Computed values

| formula | experiment | theory | Curie temperature by the fit to orders in HSE06 [K] |
|---|---|---|---|
| pyrochlore Lu₂O₇V₂ | Curie temperature 72 K (by low-field magnetisation measurements, on a polycrystal) | HSE06 fit to orders, Monte Carlo | 36 |